Simulation summary

Crystal; Symmetry; Method; Remark; Formation energy from the elements [eV per atom]; lab value
K2CaTa2O7 (potassium calcium tantalum oxide); I4/mmm, No. 139; DFT-LDA; -; -3.04; -
intermetallic SnAg4In3; P-6m2, No. 187; r²SCAN+SOC; -; 0.09; -
HfZrNbSb (hafnium zirconium niobium antimonide); I4/mmm, No. 139; WC; doubtful: it includes the strain energy of another functional's geometry; -0.37; -
LaAuSn; F-43m; r2SCAN meta-GGA; -; -0.95; -
In5Br4I; C2/m, No. 12; DFT (PBEsol); -; -0.65; -
La2MnRh3Ge4 (lanthanum manganese rhodium germanide); P-4m2, No. 115; r2SCAN meta-GGA; -; -0.89; -
BaCu2Si (barium copper silicide); Pmmn, No. 59; DFT (PBEsol); -; -0.28; -
intermetallic Nb2CoNi3; P63/mmc, No. 194; HSE06 hybrid DFT; doubtful: it includes the strain energy of another functional's geometry; -0.10; -
intermetallic Ba8Ag; I4/mmm, No. 139; r2SCAN meta-GGA; -; 0.01; -
orthorhombic germanium disulfide; Fdd2, No. 43; r²SCAN+rVV10; -; -0.39; GeS2 (P21/c): formation enthalpy -125 kJ/mol (at 298 K, by fluorine bomb calorimetry)
CdHg3Se2Te2; R3m; DFT (PBEsol); -; -0.24; -
intermetallic La2Ir2Au; Immm, No. 71; r2SCAN meta-GGA; -; -0.76; -
Mn2AsP; P-6m2; r2SCAN meta-GGA; -; -0.48; -
intermetallic TiCo4Be3; P4/mmm, No. 123; r2SCAN meta-GGA; -; -0.25; -
intermetallic BaCaAg4Sn4; Cmmm, No. 65; r²SCAN+SOC; -; -0.36; -
Fe8Ga3O16 (iron gallium oxide); Cmc21, No. 36; r²SCAN+U; -; -1.76; -
intermetallic Cu2PtGa; F-43m, No. 216; r2SCAN meta-GGA; -; -0.31; -
Cu2CrO4 (copper chromium oxide); I41/amd, No. 141; r²SCAN+U; -; -1.26; -
GeTe2; P63mc; r2SCAN meta-GGA; doubtful: it includes the strain energy of another functional's geometry; 0.10; -
In2AlP3 (indium aluminum phosphide); I-4m2, No. 119; r2SCAN meta-GGA; -; -0.48; -
HgAs2 (mercury arsenide); P-3m1, No. 164; r²SCAN+rVV10; -; 0.04; -
Ag5Au6Sb (silver gold antimonide); Immm, No. 71; r2SCAN meta-GGA; -; -0.03; -
YNiO3; Pbcm; r2SCAN meta-GGA; -; -2.37; -
CdPb2SnTe3S; Pm, No. 6; HSE06 hybrid DFT; doubtful: it includes the strain energy of another functional's geometry; -0.40; -